Computed values

Crystal; Space group; System; experimental value; Theory; Result
AgPd2Mg; Fm-3m; -; -; r2SCAN; electrical resistivity of a square nanowire 8 nm wide at 300 K (r2SCAN) 33.0 micro-ohm cm
K3(CO3)F; R-3c; -; volume 16.27 Å³/atom (diffraction); r2SCAN; V/N 16.0 Å³ per atom
Al5C3N; P63mc; -; volume 11.22 Å³/atom (diffraction); r2SCAN; V/N 11.3 Å³ per atom
Pd2LaBaP2; P21; -; -; r2SCAN; formation enthalpy -1.20 eV per atom
CuLu2TlTe4; R3m; -; -; r2SCAN, of the electrons alone, at long wavelengths; "birefringence Δn 0.018; index of refraction 3.133"
CdPb3I8; R-3m; -; -; HSE06; calculated smallest direct gap 2.92 eV
Rb4ZnO3; Cc; -; -; PBE; calculated smallest direct gap 1.26 eV
Mn3Cu3GeAs2; P-62m; double counting: fixed, kelvin: 600; -; PBEsol+DMFT at 600 K with a fixed double counting, paramagnetic; "DMFT spectral gap in the paramagnetic state 0.0 eV; largest PM-state long-lived site magnetic moment along one axis calculated with DMFT 3.6 Bohr magnetons; maximum DMFT instantaneous local moment √⟨m_z²⟩ 3.70 Bohr magnetons"
AlScN2; R-3m; -; -; PBEsol; hole effective mass (harmonic mean over directions) 0.475 mₑ
CrB-type CaSi; -; -; volume 24.22 Å³/atom (diffraction); PBE+D3(BJ); V/N 22.8 Å³ per atom
3C-SiC; F-43m; +5.4% shear strain between [001] and [110]; -; PBEsol; softest optical mode frequency at q = 0 (negative if unstable) 755.2 1/cm
VTiB2; P4/mmm; at the lattice parameters of TiVC2; -; PBEsol; "bulk resistivity × MFP, basal plane 8.018 10⁻¹⁶ Ω m²; product of resistivity and electron mean free path along the c direction 7.791 10⁻¹⁶ Ω m²"
PbCaBa2H2; Cmcm; -; -; PBE; formation enthalpy -0.54 eV per atom
Ti2Mn2BeZn; C2/m; -; -; r2SCAN; "calculated density 5.50 g/cm³; cohesive energy of the solid 3.65 eV per atom; DOS(EF) 0.70 per eV per atom"
Ga4Sb3P; P-43m; -; -; PBEsol; "polycrystalline longitudinal elastic wave velocity vl 4.392 km s⁻¹; polycrystalline transverse sound velocity 2.527 km s⁻¹; θD from elastic constants 281.2 K"
CuRe4Hf5; P4/nmm; -; -; r2SCAN; magnetization M 0.00 μB/atom